DFT results

| Compound | Space group | System | observed | Method | Remark | Result |
|---|---|---|---|---|---|---|
| HfCoSi | No. 129 | neutral Si on the Co site, 24 atoms per supercell | - | r²SCAN | - | mean density of states in a window of roughly ±0.4 eV centred on EF 0.515 states/eV per atom |
| Sc3Hf2TaIr6 | No. 65 | - | - | r²SCAN | - | mean density of states in a window of roughly ±0.4 eV centred on EF 0.604 states/eV per atom; Voigt–Reuss–Hill shear modulus 78.66 GPa; E_VRH 206.5 GPa; Poisson's ratio (Voigt–Reuss–Hill average) 0.313; polycrystalline longitudinal elastic wave velocity vl 4.384 km/s; polycrystalline shear wave velocity 2.289 km/s |
| La4Ir2Ge | No. 122 | - | - | r²SCAN | - | density of states at the Fermi level 0.80 per eV per atom |
| Hf3ZrS5Se3 | P3m1 | - | - | PET-OMAD-S+D3(BJ) (machine-learned potential) | without LO-TO splitting | highest-frequency Γ mode without LO–TO splitting 332 cm⁻¹ |
| AgCuO2 | C2/m | - | AgCuO2 (R-3m): volume 12.39 Å³/atom (diffraction) | r²SCAN | - | mean atomic volume 12 A^3/atom |
| MgZnSe2 | Pmn21 | on the lattice of MgCdSe2 | - | B3PW91 | - | calculated band gap 2.3 eV |
| Si2(CN2)N2 | No. 41 | Ta in an interstitial position | - | HSE06 | - | PL FWHM (300 K, electron capture, initial charge 0) 0.76 eV |
| Ga2Te3 | Imm2 | - | - | r2SCAN+rVV10 shifted to the HSE06 gap | - | refractive index at 589 nm for light polarized along a 3.19; refractive index n along [010] at λ = 589 nm 3.62; nc(589 nm) 3.76 |
| Ag5Al | - | thin film exposing the (11-20) face, approximately 9 Å thick, {110} in cubic notation, with cadmium replacing the outermost silver | - | HSE06 | - | mean density of states in a window of roughly ±0.2 eV centred on EF 0.281 states/eV per atom |
| indium gallium zinc oxide (InGaZnO4) | No. 10 | vacancy on the In sublattice paired with H in an interstitial position, compositionally ordered alloy | - | HSE06 | - | total magnetic moment in charge state -1 1 μ_B; total magnetic moment in charge state -2 0 μ_B |
| MgNi2Cl6 | No. 12 | - | - | r2SCAN+U+rVV10 | - | E_hull 6 meV per atom; calculated density 3.17 g/cc |
| La6Pd5Ag | No. 71 | - | - | r²SCAN | - | reflectance (λ = 450 nm) 49 %; reflectance (λ = 550 nm) 53 %; reflectance (λ = 633 nm) 47 %; reflectance (λ = 650 nm) 46 % |
| KBiTe2 | No. 166 | (10-10) facet, 6.5 Å thick | - | PBEsol | - | surface energy γ 0.5 J/m2 |
| Ba2PbSi2O6(SO4) | No. 62 | - | - | HSE06 | - | calculated Eg^dir 5.71 eV; calculated band-gap energy (incl. SOC) 5.02 eV; calculated Eg^dir (with SOC) 5.43 eV |
| Cs2ZnAt4 | No. 11 | vacancy on the At sublattice, 4f site at (0.45, 0.51, 0.71) | - | r2SCAN+rVV10 with HSE06 band edges | - | FWHM at room temperature of the luminescence from hole capture by a centre of charge 0 0.63 eV |
| MnH2I2 | No. 12 | - | - | r2SCAN+U+rVV10 | - | electron effective mass 1.20 m₀ |
| MoFe14Ga | No. 65 | - | - | r²SCAN | - | free-carrier plasma frequency 3.25 eV; vF,rms 3.14 ×10⁵ m/s; ρ0 × λ 17.0 ×10⁻¹⁶ Ω m²; ħω_p,min 2.44 eV; max. plasma freq. 3.59 eV; ρλ along the most favorable axis 12.8 ×10⁻¹⁶ Ω m² |
| Im-3m Ta(100) on P4/nmm SnO(001) | - | - | - | r2SCAN+rVV10 | - | minimum distance across the interface d_min 2.86 Å; interface dipole potential step ΔV -0.659 eV |
| ThMoB4 | No. 65 | - | - | r²SCAN | - | ħω_p (intraband, unscreened) 2.87 eV; minimum Drude plasma frequency over polarization directions 2.21 eV; position of the lowest plasmon resonance 17.88 eV; solar absorptance at zero transmittance 52 %; luminous transmittance of a 10 nm thick film 29 %; energy width ΔE of the hyperbolic window 0.00 eV |
| La2RhAu3 | Pmm2 | - | - | r²SCAN | - | average interband ε₂ between 800 and 2500 nm 32 |
| CaMnOSe | No. 36 | - | - | r²SCAN | - | energy separation to the next valence band of the same spin 0.00 eV |
| MnSb3(PO4)6 | P1 | - | - | r2SCAN+U and HSE06 | - | highest LO frequency of the IR-active modes 1282 cm⁻¹ |
| CsMnBr3 | P63/mmc | - | volume 32.76 Å³/atom (diffraction) | LDA | not the ground state | mean atomic volume 30 A^3/atom |
| Pt2NiCuAl2 | No. 160 | - | - | r2SCAN+SOC | - | mean density of states in a window of roughly ±0.4 eV centred on EF 0.506 states/eV per atom |